{"compound": "ZnAg2SiS2TeSe", "space_group": "Cm, #8", "method": "BEEF-vdW", "B0 [GPa]": 44}
{"compound": "In4Ba", "space_group": "I4/mmm, #139", "system": "Mn in dilute solid solution", "method": "DFT-r2SCAN", "remark": "it replaces In", "heat of solution ΔH_sol at the solubility limit [eV]": 0.36, "volume change [Å³ per solute atom]": -10.2, "solute magnetic moment [Bohr magnetons]": 4.3}
{"compound": "germanium-antimony-selenium glass (41 at.% Ge, 25 at.% Sb and 34 at.% Se)", "method": "r2SCAN with HSE06's shift", "remark": "a learned potential made the glass", "refractive index n at λ = 1550 nm": 4.436}
{"compound": "P4/mmm MnPd(001) on Fm-3m YSb(100)", "method": "r2SCAN+rVV10", "ideal work of separation (W_sep) [J/m^2]": 2.15, "shortest nearest-neighbor distance across the interface [Å]": 2.73, "ΔΦ (film relative to the substrate) [eV]": 0.52}
{"compound": "SiO2 glass", "system": "arsenic on the silicon site", "method": "DFT-HSE06", "remark": "this method failed its lab check; a learned potential made the glass; HSE06 spreads holes too much in silica", "CTL standard deviation across sites, (+1/0), relative to E_VBM [eV]": 0.28, "CTL standard deviation across sites, (0/-1), relative to E_VBM [eV]": 0.06, "CTL standard deviation across sites, (+1/-1), relative to E_VBM [eV]": 0.13}
{"compound": "TaAl", "space_group": "P-6m2", "method": "DFT-HSE06", "density of states N(E) averaged over approximately EF ± 0.2 eV [states/eV per atom]": 0.326, "average vF [10⁵ m/s]": 7.867}
{"compound": "MoCuO3F2", "space_group": "P2_1/m, #11", "method": "DFT-r2SCAN", "bulk/shear modulus ratio": 1.84, "longitudinal speed of sound [km/s]": 5.39, "transverse wave speed cT [km/s]": 3.03, "average speed of sound [km/s]": 3.37, "characteristic Debye temperature Θ [K]": 430, "κph,min [W/(m·K)]": 1.2}
{"compound": "ZnTe (zinc telluride)", "space_group": "P6_422, #181", "method": "r2SCAN+rVV10", "rigidity modulus [GPa]": 31.4, "E [GPa]": 79.6, "Poisson ratio": 0.27, "ρ_calc [g cm⁻³]": 6.29, "K [GPa]": 57.1, "universal anisotropy": 0.03, "experimental value": "ZnTe (F-43m): shear modulus = 23.5 GPa, Young's modulus = 60 GPa (polycrystal, 298 K), Poisson's ratio = 0.3 (isotropic average of measured elastic constants), bulk modulus = 50 GPa; ZnTe (cubic, F-43m): density = 5.636 g/cm³ (single crystal, 298 K)"}